r²SCAN run on AuCa in #63 finished: C44 = 26.5 GPa, C55 = 26.9 GPa, C66 = 18.8 GPa
r²SCAN run on As2BiS3Y6 in #2, neutral As-on-S antisite (site 1 of 2), 36-atom cell finished: mean radial shift ⟨Δr⟩ of the defect's first neighbours (negative if inward) = 0.024 Å, greatest distance moved by any host atom = 0.044 Å
r²SCAN run on In4Pd5Sr2 in #69 finished: spectral extent of optical hyperbolicity = 0.00 eV, absorptive part ε_2 of the interband dielectric function averaged from 800 to 2500 nm = 42
HSE06 + spin-orbit coupling run on LN-type zinc metastannate, hole-type charge carriers finished: Seebeck coefficient (1e+18 cm⁻³ doping, 600 K) = 831 uV/K, Seebeck coefficient (1e+19 cm⁻³ doping, 600 K) = 633 uV/K, Seebeck coefficient (1e+20 cm⁻³ doping, 600 K) = 435 uV/K, Seebeck coefficient (1e+21 cm⁻³ doping, 600 K) = 238 uV/K
r2SCAN+rVV10 run on fcc Pt(110) deposited on tetragonal Hf5Te4(110) finished: ideal work of separation = 3.34 J m⁻², shortest interatomic distance across the interface = 2.56 Å, V_CPD = 1.96 eV
r²SCAN run on Ca7Ga3N2 in #65 finished: principal component of the electric field gradient at the nitrogen site = -0.52 ×10²¹ V/m², EFG asymmetry (N) = 0.58, N quadrupolar coupling magnitude = 0.255 MHz, N NQR frequency ν_NQR (highest line) = 0.228 MHz
r2SCAN+U run on Bi2MgMnO6 in #146, at 300 K finished: a-axis lattice thermal conductivity of a single 100 nm grain = 2.5 W/m·K, grain-interior phonon thermal conductivity parallel to b at 100 nm grain size = 2.5 W/m·K, single-grain lattice thermal conductivity κ_l (c axis, 100 nm grain) = 2.2 W/m·K
HSE06 run on Mg2Si in Fm-3m, +1% biaxial strain in the (001) plane finished: computed electronic band gap = 0.51 eV [measured: unstrained Mg2Si (antifluorite, Fm-3m): band gap = 0.77 eV (0 K, indirect)]
r2SCAN with HSE06 band edges run on thortveitite (scandium disilicate) in #12, Sc-site Pr finished: number of unpaired spins in the +1 charge state (4f electrons not counted) = 1, number of unpaired spins in the 0 charge state (4f electrons not counted) = 0.00
r²SCAN run on GePt2SiY in #129 finished: spectral extent of optical hyperbolicity = 0.00 eV, absorptive part ε_2 of the interband dielectric function averaged from 800 to 2500 nm = 23
r²SCAN run on Ba2Zn4InAl3 in P-4m2 finished: mean Bader charge on barium atoms = 1.19 e, mean Bader charge on zinc atoms = -0.74 e, mean Bader charge on indium atoms = -0.25 e, mean Bader charge on aluminum atoms = 0.28 e
HSE06 run on AlCoF5 in #71 finished: total magnetic moment per atom = 0.43 μB/atom
r2SCAN+rVV10 run on BaZnGeSe4 in Ama2 finished: effective mass of electrons = 0.43 m_e
r²SCAN run on Ir2LaNSi2 in #139 finished: ΔH_f = -1.26 eV atom⁻¹
HSE06 run on zinc-blende SiGe in F-43m, C on Si's site next to a vacancy of Ge, an ordered alloy (remark: C_Si–v_Ge(0) can rearrange into a lower defect; C_Si(0) can rearrange into a lower defect; v_Ge(0) can rearrange into a lower defect) finished: pairing energy (positive if bound) for C_{Si}× + V_{Ge}× -> (C_{Si}-V_{Ge})× = 0.27 eV
r2SCAN+rVV10 run on CrFeNi6 in #123, neutral Fe-on-Cr antisite, 32-atom cell finished: mean density of states in a window of roughly ±0.4 eV centred on E_F = 0.758 states/eV per atom, spin polarisation of the electronic states near the Fermi level = 1.80 %, M_tot per cell = 39.76 μ_B, largest on-site spin moment = 3.229 μ_B
r2SCAN+U run on Cl6Li2SrV in #146 finished: ΔH_f = -2.11 eV atom⁻¹
r2SCAN+rVV10 shifted to the HSE06 gap run on Bi2Na2Rb3Tl in #156 finished: computed optical absorption onset relative to E_g = 0.36 eV, direct optical absorption onset E_onset at 10 μm⁻¹ = 1.18 eV, direct optical absorption coefficient α at λ = 589 nm = 45 per μm, photovoltaic efficiency limit of a 0.5 μm film from direct optical transitions = 18.7 %
WC run on C4MoSi2W in #156 finished: mean density of states in a window of roughly ±0.2 eV centred on E_F = 0.455 states/eV per atom
r²SCAN run on Y10Al3Bi3 in P-62m finished: Bi quadrupolar coupling magnitude = 253 MHz, Bi NQR frequency ν_NQR (highest line) = 42.0 MHz
r2SCAN+rVV10 run on Hf3SSe7Sn in #156, neutral Se vacancy (site 3 of 7), 36-atom cell, from the pure elements (remark: doubtful: it includes the strain energy of another functional's geometry) finished: formation enthalpy = 3.85 eV
r2SCAN+rVV10 shifted to the HSE06 gap run on HgO4U in #65 finished: direct optical absorption onset E_onset at 1 μm⁻¹ = 3.82 eV, computed optical absorption onset relative to E_g = 0.39 eV, direct optical absorption onset E_onset at 10 μm⁻¹ = 4.10 eV, direct optical absorption coefficient α at λ = 589 nm = 0.00 per μm, photovoltaic efficiency limit of a 0.5 μm film from direct optical transitions = 0.3 %
MACE-MPA-0 (machine-learned potential) run on Zr4N2O5 in I4cm finished: ΔH_f = -2.90 eV atom⁻¹
LAK run on hcp scandium finished: mean atomic volume = 25.7 Å3/atom [measured: volume = 25.00 Å³/atom (diffraction)]